r²SCAN+rVV10 gives CaZn2 (space group Imma) an elastic constant C33 of 76.5 GPa, an elastic constant C44 of 24.9 GPa and an elastic constant C66 of 18.7 GPa. r²SCAN+D4 predicts that jamesonite FePb4Sb6S14 has an elastic constant C33 of 56.7 GPa, an elastic constant C44 of 22.8 GPa and an elastic constant C66 of 11.7 GPa. GGA-PBEsol gives Ti2Hf3Sc (space group P-62m) an elastic constant C33 of 185.8 GPa, an elastic constant C44 of 51.01 GPa, a Drude plasma energy (mean over directions) of 3.029 eV, a Drude plasma energy (in the basal plane) of 3.320 eV, a Drude plasma energy (along c) of 2.341 eV and a resistivity times mean free path, ρλ (mean over directions) of 19.68 10⁻¹⁶ Ω m². GGA-PBEsol predicts that Cu2SrGeSi (space group I4mm) has an elastic constant C33 of 153.1 GPa, an elastic constant C44 of 57.07 GPa, a Drude plasma energy (mean over directions) of 5.855 eV, a Drude plasma energy (in the basal plane) of 5.373 eV, a Drude plasma energy (along c) of 6.715 eV and a resistivity times mean free path, ρλ (mean over directions) of 12.36 10⁻¹⁶ Ω m². N12 predicts that LaPd3Ni2 (space group P6/mmm) has an elastic constant C33 of 224.9 GPa, an elastic constant C44 of 62.47 GPa, a Poisson's ratio (Hill average) of 0.326, a longitudinal speed of sound in a polycrystal of 4.655 km/s, a transverse speed of sound in a polycrystal of 2.367 km/s and an elastic Debye temperature of 310.2 K. LAK predicts that huntite-type YAl3B4O12 has an elastic constant C33 of 280 GPa, an elastic constant C44 of 77.4 GPa and an elastic constant C66 of 105 GPa. As measured, it has a C33 of 270.9 GPa (295 K, ultrasonic pulse-echo) and a C44 of 74.9 GPa (295 K, ultrasonic pulse-echo). GGA-PBEsol gives Ti6PtSn2 (space group P-62m) an elastic constant C33 of 156.4 GPa, an elastic constant C44 of 80.66 GPa, a Poisson's ratio (Hill average) of 0.313, a longitudinal speed of sound in a polycrystal of 5.245 km/s, a transverse speed of sound in a polycrystal of 2.736 km/s and an elastic Debye temperature of 349.9 K. r²SCAN+rVV10 gives NaCl-type YS an elastic constant C33 of 254 GPa, an elastic constant C44 of 26.6 GPa and an elastic constant C66 of 26.6 GPa. When YS (Fm-3m) is measured, the C44 is 30 GPa. revTPSS gives ZnBi2B2O7 (space group Pba2) an elastic constant C33 of 168 GPa, an elastic constant C44 of 54.3 GPa and an elastic constant C66 of 43.7 GPa. GGA-PBEsol gives Ag2YMgSi2 (space group P-3m1) an elastic constant C33 of 120.2 GPa, an elastic constant C44 of 40.33 GPa, a Drude plasma energy (mean over directions) of 5.094 eV, a Drude plasma energy (in the basal plane) of 4.751 eV, a Drude plasma energy (along c) of 5.719 eV and a resistivity times mean free path, ρλ (mean over directions) of 15.02 10⁻¹⁶ Ω m². GGA-PBEsol gives CuLi3Cl4 (space group I-42m) an elastic constant C33 of 37.32 GPa, an elastic constant C44 of 13.03 GPa, a Poisson's ratio (Hill average) of 0.370, a longitudinal speed of sound in a polycrystal of 4.213 km/s, a transverse speed of sound in a polycrystal of 1.914 km/s and an elastic Debye temperature of 238.0 K. OFR2 gives chalcopyrite GaAgS2 (space group I-42d) an elastic constant C33 of 81.9 GPa, an elastic constant C44 of 20.2 GPa and an elastic constant C66 of 32.7 GPa. In experiments on it, the C33 is 75.1 GPa (chalcopyrite), the C44 is 24.1 GPa (tetragonal, single crystal, 298 K) and the C66 is 30.8 GPa (chalcopyrite, Brillouin scattering). GGA-PBEsol gives Ni2CuSc3 (space group P4/mmm) an elastic constant C33 of 176.7 GPa, an elastic constant C44 of 50.99 GPa, a Drude plasma energy (mean over directions) of 5.613 eV, a Drude plasma energy (in the basal plane) of 5.939 eV, a Drude plasma energy (along c) of 4.896 eV and a resistivity times mean free path, ρλ (mean over directions) of 8.339 10⁻¹⁶ Ω m². GGA-PBEsol gives Ni2LuCaAs2 (space group P-3m1) an elastic constant C33 of 112.4 GPa, an elastic constant C44 of 44.92 GPa, a Drude plasma energy (mean over directions) of 3.602 eV, a Drude plasma energy (in the basal plane) of 4.368 eV, a Drude plasma energy (along c) of 0.883 eV and a resistivity times mean free path, ρλ (mean over directions) of 20.93 10⁻¹⁶ Ω m². GGA-PBEsol predicts that Pt3CaB (space group P-6m2) has an elastic constant C33 of 290.6 GPa, an elastic constant C44 of 25.24 GPa, a Drude plasma energy (mean over directions) of 3.902 eV, a Drude plasma energy (in the basal plane) of 3.932 eV, a Drude plasma energy (along c) of 3.842 eV and a resistivity times mean free path, ρλ (mean over directions) of 26.49 10⁻¹⁶ Ω m². SCAN predicts that fluorite-type SrCl2 (space group Fm-3m) has an elastic constant C33 of 81.1 GPa, an elastic constant C44 of 14.3 GPa and an elastic constant C66 of 14.3 GPa. Experimentally, it has a C44 of 9.45 GPa (fluorite, single crystal, 300 K, ultrasonic). r2SCAN meta-GGA gives HfZrIr2Co2Cd2 (space group P-4m2) (on the lattice of HfZrIr2Co2In2) an elastic constant C33 of 212.7 GPa, an elastic constant C44 of 87.77 GPa, a Poisson's ratio (Hill average) of 0.324, a longitudinal speed of sound in a polycrystal of 4.424 km/s, a transverse speed of sound in a polycrystal of 2.258 km/s and an elastic Debye temperature of 296.3 K. GGA-PBEsol gives Ba3MgC4N8 (space group R-3m) an elastic constant C33 of 109.8 GPa, an elastic constant C44 of 0.60 GPa, a highest zone-centre vibration of the computed cell of 2095 cm⁻¹ and a Poisson's ratio (Hill average) of 0.434. GGA-PBEsol predicts that CuPt5P (space group P4/mmm) (constrained to the Pt5AgP lattice) has an elastic constant C33 of 271.3 GPa, an elastic constant C44 of 58.57 GPa, a Poisson's ratio (Hill average) of 0.356, a longitudinal speed of sound in a polycrystal of 4.113 km/s, a transverse speed of sound in a polycrystal of 1.945 km/s and an elastic Debye temperature of 262.9 K. GGA-PBEsol gives Zn6S2Se3Te (space group P3m1) an elastic constant C33 of 126.9 GPa, an elastic constant C44 of 23.44 GPa, a Poisson's ratio (Hill average) of 0.308, a longitudinal speed of sound in a polycrystal of 4.484 km/s, a transverse speed of sound in a polycrystal of 2.362 km/s and an elastic Debye temperature of 279.9 K. r2SCAN meta-GGA predicts that Pd4Pt4Mg (space group I4/mmm) has an elastic constant C33 of 263.9 GPa, an elastic constant C44 of 104.8 GPa, a Poisson's ratio (Hill average) of 0.342, a longitudinal speed of sound in a polycrystal of 4.451 km/s, a transverse speed of sound in a polycrystal of 2.184 km/s and an elastic Debye temperature of 295.6 K. r2SCAN meta-GGA predicts that AgScGe2 (space group P4/nmm) has an elastic constant C33 of 128.6 GPa, an elastic constant C44 of 47.81 GPa, a Poisson's ratio (Hill average) of 0.287, a longitudinal speed of sound in a polycrystal of 4.700 km/s, a transverse speed of sound in a polycrystal of 2.569 km/s and an elastic Debye temperature of 324.8 K. revPBE predicts that MnCsBr3 (space group P63/mmc) has an elastic constant C33 of 28.5 GPa, an elastic constant C44 of 0.6 GPa and an elastic constant C66 of 4.1 GPa. In the lab, it shows a C33 of 39.3 GPa (single crystal, 298 K, ultrasonic phase comparison) and a C44 of 2.9 GPa (single crystal, 298 K, ultrasonic phase comparison). r2SCAN meta-GGA predicts that BiPt (space group P63/mmc) (constrained to the PtSb lattice) has an elastic constant C33 of 270.3 GPa, an elastic constant C44 of 57.11 GPa, a Poisson's ratio (Hill average) of 0.409, a longitudinal speed of sound in a polycrystal of 3.830 km/s, a transverse speed of sound in a polycrystal of 1.504 km/s and an elastic Debye temperature of 184.2 K. Experiment gives BiPt (P63/mmc) a Debye temperature of 158 K (from the low-temperature heat capacity, on a single crystal).